Laboratory data

Task: give the experimental result for KNaMnSi4O10 (P-1, Z = 2, diffraction).
Answer: volume of the conventional unit cell 473 Å³

Q: What volume of the conventional unit cell has been measured for VS2 (octahedral coordination, P-3m1, 3 atoms per cell)?
A: 52 Å³.